Computed values

When Ba$_2$ZnAsN in P-1 is calculated with r2SCAN meta-GGA, the D$_{calc}$ is 5.43 g/cc, the E$_{compound}$ − E$_{competing}$ phases is 67 meV per atom and the cohesive energy (E$_{coh}$) is 3.51 eV atom⁻¹.
We ran r2SCAN meta-GGA on SmSiBO$_5$ in P3$_1$ and found that its low-frequency dielectric constant is 10.
When Ir$_3$RhAl$_4$ in Im-3m is calculated with DFT (PBEsol), the transverse acoustic velocity v$_T$ in polycrystalline form is 3.059 km/s and the Debye temperature derived from elastic moduli is 428.9 K.
When Sr$_3$Cu$_2$O$_7$ in I4/mmm is calculated with r2SCAN meta-GGA, the D$_{calc}$ is 5.68 g/cc, the cohesive energy (E$_{coh}$) is 4.57 eV atom⁻¹ and the total DOS at the Fermi energy is 0.37 per eV per atom.
When Mn substituting for Ta in rock-salt TaC in Fm-3m (1 in 16) is calculated with DFT (PBEsol), the unit-cell edge length a is 4.428 Å, the mean distance between the dopant and its 6 nearest neighbours is 2.170 Å and the relative change in volume per atom is -1.016 %.
When Rb$_6$ScAlO$_6$ in Cm is calculated with SevenNet-l3i5 (machine-learned potential), the formation enthalpy is -2.0 eV atom⁻¹.
We ran r2SCAN+rVV10 on ThSnTe in I4/mmm and found that its magnetization M is 0.0 μB per atom.
When CsCuCo$_2$O$_6$ in P-1 is calculated with r2SCAN meta-GGA, the maximum on-site magnetic moment is 0.81 μ_B, the magnetisation μ$_{0M}$ is 0.00 T and the magnetic energy difference ΔE = E$_{other}$ − E$_{FM}$ (lowest-energy other order) is -21 meV per magnetic atom.
When K$_2$NiF$_5$ in P4/mmm is calculated with HSE06 hybrid DFT, the volume is 17 Å³ per atom.
Experimentally, unstrained ScAs (Fm-3m) has a resistivity of 219 μΩ cm (powder, 300 K, four-lead). When rock-salt scandium arsenide in Fm-3m (-1% isotropic strain within the (001) plane) is calculated with DFT (PBEsol), the 300 K lattice-scattering resistivity in the basal plane is 12.96 μΩ cm, the phonon-induced electrical resistivity in the c direction at room temperature is 14.06 μΩ cm, the λ is 0.117 and the electron mean free path at room temperature is 28.53 nm.
We ran r2SCAN meta-GGA on LaThAl$_2$ in P2$_1$/m and found that its D$_{calc}$ is 6.23 g/cc, its cohesive energy (E$_{coh}$) is 4.63 eV atom⁻¹ and its total DOS at the Fermi energy is 0.665 per eV per atom.
When O3-sodium cobalt oxide in R-3m (uniaxially strained by +2.4% along [1-100]) is calculated with DFT (PBEsol), the E(ε) − E(0) is 4.557 meV per atom and the σ$_{uniaxial}$ (tensile > 0) is 6.647 GPa.
When NbRuRhAl in P4mm is calculated with PET-OMat-S (machine-learned potential), the bulk modulus is 205 GPa.
When H$_3$B$_7$O$_6$S$_3$ in R3 is calculated with DFT (PBE), the magnetization M is 0.0 μB per atom.
We ran DFT-LDA on zinc-blende indium phosphide (-0.5% isotropic strain within the (001) plane) and found that its E(ε) − E(0) is 0.372 meV per atom and its half-trace of the in-plane stress tensor (compression negative) is -0.478 GPa.
We ran r2SCAN+rVV10 on half-Heusler lanthanum platinum bismuthide and found that its magnetization M is 0.0 μB per atom.
When ordered Mg$_{0.5}$Zn$_{0.5}$O in P3m1 (-2% isotropic strain within the (0001) plane) is calculated with rigid-ion Morse (force field), the volume is 12 Å³ per atom.
When cubic magnesium stannide (-1.5% isotropic strain within the (001) plane) is calculated with PET-MAD-S 1.6 (machine-learned potential), the frequency of the lowest Γ-point optical mode (negative values denote imaginary frequencies) is 194.5 cm^-1.
We ran r2SCAN meta-GGA on Cu3TeS3Br in R3m and found that its formation enthalpy is -0.2 eV atom⁻¹.
As measured, MgSiO3 (GdFeO3-type perovskite, Pnma) has a bulk modulus of 254 GPa (isothermal, from high-pressure compression). We ran MACE-MPA-0+D3(BJ) (machine-learned potential) on magnesium metasilicate (MgSiO$_3$) in R-3c and found that its bulk modulus is 107 GPa.
We ran HSE06 hybrid DFT on BaPbCu$_2$O$_4$ in I4mm and found that its magnetization M is 0.0 μB per atom.
When zinc-blende Si$_{0.5}$Ge$_{0.5}$ in F-43m (under an applied pressure of 0.5 GPa) is calculated with PET-OMat-S (machine-learned potential), the volume is 22 Å³ per atom.
When LaMnSi$_3$ in I4mm is calculated with r2SCAN meta-GGA, the volume is 18 Å³ per atom.
We ran DFT (PBE) on SrSn$_2$Sb$_2$ in P-3m1 (at the lattice parameters of SrZn$_2$Sb$_2$) and found that its near-Fermi-level density of states (DOS, window half-width ≈ 0.2 eV) is 0.398 states/eV per atom.
When GaAl$_2$N$_3$ in I-4m2 is calculated with DFT (PBEsol) (remark: without LO-TO splitting), the highest optical phonon frequency at Γ is 766 cm^-1.
When Sr$_2$MgMoN$_4$ in Pnma is calculated with DFT (PBEsol), the magnetization M is 0.0 μB per atom.
When PBr$_4$ in Cm is calculated with r2SCAN+D4, the D$_{calc}$ is 3.34 g/cc.
We ran r2SCAN meta-GGA on Ti$_2$Cd in I4/mmm and found that its frequency of the lowest Γ-point optical mode (negative values denote imaginary frequencies) is 104.1 cm^-1.
We ran PET-OMAD-S (machine-learned potential) on TiRu$_3$Al$_2$ in P-3m1 (remark: without LO-TO splitting) and found that its highest optical phonon frequency at Γ is 332 cm^-1.
When tristrontium uranate (Sr$_3$UO$_6$) in P2$_1$/c (temperature: 300) is calculated with r2SCAN meta-GGA, the r2SCAN BTE 4ph share of heat-carrying phonon scattering at room temperature is 26 % and the mean free path above which phonons carry half of the heat at room temperature (Boltzmann transport, r²SCAN) is 8.9 nm.
We ran DFT (PBEsol) on TiSi$_3$C$_4$ in P-4m2 (remark: doubtful) and found that its one-third of the trace of the high-frequency dielectric tensor is 9.869 and its mean long-wavelength refractive index is 3.142.
When Si2O3ClF in R3m is calculated with r2SCAN+rVV10, the D$_{calc}$ is 2.27 g/cc, the E$_{compound}$ − E$_{competing}$ phases is 37 meV per atom and the cohesive energy (E$_{coh}$) is 5.71 eV atom⁻¹.